Values from experiment

In the laboratory, CuInTe2 (chalcopyrite, I-42d, Z = 4) shows a unit cell volume of 476 Å³.
According to lab measurements, SnPd3 (Pm-3m, Z = 1, diffraction) has a unit cell volume of 62.43 Å³.
According to lab measurements, RuSe2 (Pa-3, 12 atoms per cell, powder, 298.15 K, X-ray diffraction) has a unit cell volume of 208.9 Å³.
According to lab measurements, GaAsO4 (P3121, 18 atoms per cell, 173 K, diffraction) has a unit cell volume of 244.9 Å³.
According to lab measurements, C5H5O4N3 (P21/c, 68 atoms per cell, 295 K, diffraction) has a unit cell volume of 677.1 Å³.
In the laboratory, Fe3Al2Si3O12 (almandine, Ia-3d, 160 atoms per cell, synthetic end member) shows a unit cell volume of 1532 Å³.
According to lab measurements, LaCu5 (D2d, P6/mmm, Z = 1) has a unit cell volume of 95.97 Å³.
According to lab measurements, CsAlF4 (P-62m, 18 atoms per cell, diffraction) has a unit cell volume of 290.2 Å³.